Calculated properties

Within r2SCAN, harmonic, at constant volume, BaPd5Sb4 in I-4 (element: Ba) is found to have a r²SCAN-calculated harmonic lattice heat capacity C_v at 298 K of 241 J/(mol K).

BaTa2Nb2O6 in P4/mmm was studied in DFT-r2SCAN, where its E_hull equals 10 meV/atom, its cohesive energy E_c equals 7.03 eV per atom, its N(E_F) equals 0.18 per eV per atom, its γ_bare equals 4.6 mJ/(mol K²), its ρ equals 9.05 g/cm3 and its formation enthalpy with spin-orbit coupling equals -2.675 eV per atom.

Rb2H3PO8Se in Pc, monoclinic was studied in DFT-r2SCAN, where its heat capacity C_v at 50 K equals 80 J/(mol K), its heat capacity C_v at 100 K equals 130 J/(mol K), its heat capacity C_v at 200 K equals 188 J/(mol K), its heat capacity C_v at 298 K equals 228 J/(mol K), its heat capacity C_v at 600 K equals 300 J/(mol K) and its heat capacity C_v at 1000 K equals 336 J/(mol K).

Ag4Au3In in C2/m was studied in DFT-r2SCAN, where its E_hull equals 54 meV/atom, its cohesive energy E_c equals 3.08 eV per atom, its N(E_F) equals 0.27 per eV per atom, its γ_bare equals 5.04 mJ/(mol K²), its ρ equals 13.16 g/cm3 and its formation enthalpy with spin-orbit coupling equals -0.064 eV per atom.

Within DFT-r2SCAN, CaNiSn in P4/nmm is found to have an E_hull of 14 meV/atom, a cohesive energy E_c of 3.82 eV per atom, a N(E_F) of 0.72 per eV per atom, a γ_bare of 5.07 mJ/(mol K²), a ρ of 5.37 g/cm3 and a formation enthalpy with spin-orbit coupling of -0.489 eV per atom.

Within DFT-PBEsol, Pt2SO in Fmmm, orthorhombic is found to have an isotropically averaged linear thermal expansion coefficient (TEC) at room temperature of 4.626 ppm/°C, a Grüneisen coefficient at a temperature of 300 K of 0.892, an isobaric heat capacity C_p at room temperature of 83.92 J/(mol K) and a S(298.15 K) of 105.80 J/(mol K).

AgIn2SbTe2 in I-4m2 was studied in r2SCAN, harmonic, where its ratio of upper to lower edge energy of the lowest-energy phonon gap with the r2SCAN meta-GGA (taken as 1 if gapless) equals 1.06, its zero-point energy (r2SCAN) equals 19.4 meV/atom and its phonon entropy at 298 K calculated with r2SCAN equals 283.8 J/(mol K).

Within DFT-r2SCAN, rhodium silicide (RhSi) in Pnma, orthorhombic is found to have a volume V at room temperature of 13.79 Å3/atom, a density at room temperature of 7.89 g/cm3, a static bulk modulus of 200 GPa, an incompressibility at 0 K of 195 GPa, an incompressibility at room temperature of 191 GPa and a heat capacity C_p at room temperature of 44.8 J/(mol K). In experiments on RhSi (Pnma), the density is 8.071 g/cm³ (MnP type, X-ray density). In experiments on RhSi (P21/c), the volume is 13.04 Å³/atom (diffraction).

Within PET-OMAD-S (machine-learned potential), AlRuSc2 in Fm-3m, cubic is found to have a lowest ω_opt(Γ) (< 0 if imaginary) of 132.8 cm-1, an isotropically averaged linear thermal expansion coefficient (TEC) at room temperature of 10.43 ppm/°C, a Grüneisen coefficient at a temperature of 300 K of 1.601, an isobaric heat capacity C_p at room temperature of 92.92 J/(mol K) and a S(298.15 K) of 119.44 J/(mol K).

ZrTiSn in Pnma was studied in DFT-r2SCAN, where its E_hull equals 20 meV/atom, its cohesive energy E_c equals 5.06 eV per atom, its N(E_F) equals 0.54 per eV per atom, its γ_bare equals 3.84 mJ/(mol K²), its ρ equals 6.77 g/cm3 and its formation enthalpy with spin-orbit coupling equals -0.513 eV per atom.

amorphous B0.63H0.18N0.12C0.07 (density 1.759 g/cm³) was studied in r2SCAN+rVV10 (remark: a learned potential made the glass), where its vibrational entropy at 300 K equals 0.824 k_B per atom and its E_ZPE equals 157 meV/atom.

Within PBEsol+DMFT, ZrCo2P2 in P-3m1 is found to have a Sommerfeld coefficient of 14.205 mJ/(mol K²).

InNi4La in Cmmm, orthorhombic was studied in DFT-r2SCAN, where its E_hull equals 25 meV/atom, its cohesive energy E_c equals 4.44 eV per atom, its N(E_F) equals 0.51 per eV per atom, its γ_bare equals 7.14 mJ/(mol K²) and its ρ equals 8.54 g/cm3.

BiNiLa in P6_3/mmc, hexagonal was studied in PBEsol+DMFT, where its Sommerfeld coefficient equals 3.618 mJ/(mol K²).

ordered Hf0.5Ti0.5C in Pmmn, orthorhombic was studied in PBEsol+DMFT, where its Sommerfeld coefficient equals 0.696 mJ/(mol K²).

Within DFT-r2SCAN, ScHfBi in I4/mmm is found to have an E_hull of 107 meV/atom, a cohesive energy E_c of 4.68 eV per atom, a N(E_F) of 0.95 per eV per atom, a γ_bare of 6.72 mJ/(mol K²), a ρ of 10.03 g/cm3 and a formation enthalpy with spin-orbit coupling of -0.425 eV per atom.

Within DFT-r2SCAN, GaMg in Pmma, orthorhombic is found to have an E_hull of 58 meV/atom, a cohesive energy E_c of 2.39 eV per atom, a N(E_F) of 0.29 per eV per atom, a γ_bare of 1.38 mJ/(mol K²) and a ρ of 4.20 g/cm3.

Within DFT-r2SCAN, VCr2S4 in C2/m, monoclinic is found to have a S_vib(100 K) of 35.7 J/(mol K), a S_vib(200 K) of 107.1 J/(mol K), a S_vib(298 K) of 163.8 J/(mol K), a S_vib(600 K) of 277.9 J/(mol K) and a S_vib(1000 K) of 364.7 J/(mol K).

amorphous La50Pb50 oxide was studied in r2SCAN+rVV10 (remark: a learned potential made the glass; the cells have voids), where its vibrational entropy at 300 K equals 3.75 k_B per atom and its E_ZPE equals 42.8 meV/atom.

Within PET-OMAD-S (machine-learned potential), Pd2SO in Fmmm is found to have an isotropically averaged linear thermal expansion coefficient (TEC) at room temperature of 9.574 ppm/°C, a Grüneisen coefficient at a temperature of 300 K of 1.288, an isobaric heat capacity C_p at room temperature of 85.56 J/(mol K) and a S(298.15 K) of 103.64 J/(mol K).

Within r2SCAN+rVV10, Ag4Te3Se2 in C2/m is found to have an E_hull of 137 meV/atom, a cohesive energy E_c of 2.79 eV per atom, a N(E_F) of 0.25 per eV per atom, a γ_bare of 5.31 mJ/(mol K²), a ρ of 6.75 g/cm3 and a formation enthalpy with spin-orbit coupling of 0.057 eV per atom.

Zr2S in P6_3/mmc, hexagonal was studied in PET-OMAD-S (machine-learned potential), where its lowest ω_opt(Γ) (< 0 if imaginary) equals 66.88 cm-1, its isotropically averaged linear thermal expansion coefficient (TEC) at room temperature equals 6.923 ppm/°C, its in-plane (⊥ c) coefficient of linear thermal expansion at room temperature equals 7.741 ppm/°C, its α_c at room temperature equals 5.288 ppm/°C, its Grüneisen coefficient at a temperature of 300 K equals 1.168 and its isobaric heat capacity C_p at room temperature equals 69.33 J/(mol K).

Within DFT-r2SCAN, CrB-type calcium monosilicide (CaSi) in Cmcm, orthorhombic is found to have an E_hull of 0.0 meV/atom, a cohesive energy E_c of 3.98 eV per atom, a N(E_F) of 0.37 per eV per atom, a γ_bare of 1.74 mJ/(mol K²) and a ρ of 2.39 g/cm3. In experiments on it, the density is 2.39 g/cm³.

Within PET-OMAD-S (machine-learned potential), Mg4SrK in F-43m, cubic is found to have a lowest ω_opt(Γ) (< 0 if imaginary) of 115.1 cm-1, an isotropically averaged linear thermal expansion coefficient (TEC) at room temperature of 27.77 ppm/°C, a Grüneisen coefficient at a temperature of 300 K of 1.381, an isobaric heat capacity C_p at room temperature of 149.70 J/(mol K) and a S(298.15 K) of 233.46 J/(mol K).